Calculated properties

Calculations on Re substituting for Nb in wolframite-type ScNbO4 (P2/c) (12.5% Re) with HSE06 yield a calculated widest gap near the Fermi level of 2.258 eV, a calculated gap between filled and empty levels of 1.885 eV, a net spin moment of the cell of 2 μB and a largest spin moment on one atom of 1.057 μB. Experimentally, undoped ScNbO4 (monoclinic wolframite-type, P2/c) has a band gap of 4.8 eV (powder, UV-vis diffuse reflectance). With PBEsol, we obtain for a Li(Mg) center (site 1 of 5) in Mg5Zn3O8 (P3m1, #156) (1 out of 15) (remark: doubtful: the moment doesn't fit the electron count, so bands are partly filled on this k-mesh) a calculated widest gap near the Fermi level of 1.871 eV and a calculated gap between filled and empty levels of 0.000 eV. Calculations on Cs2SrMnBr6 (P-3m1, #164) with HSE06 yield a calculated widest gap near the Fermi level of 4.479 eV, a calculated gap between filled and empty levels of 4.479 eV and a largest spin moment on one atom of 4.669 μB. With HISS, we obtain for SnS2 (R-3m) a calculated widest gap near the Fermi level of 2.618 eV and a calculated gap between filled and empty levels of 2.618 eV. Measurements on SnS2 (CdI2 type, P-3m1) find a band gap of 2.22 eV (single crystal, 300 K, indirect, allowed transitions, optical absorption).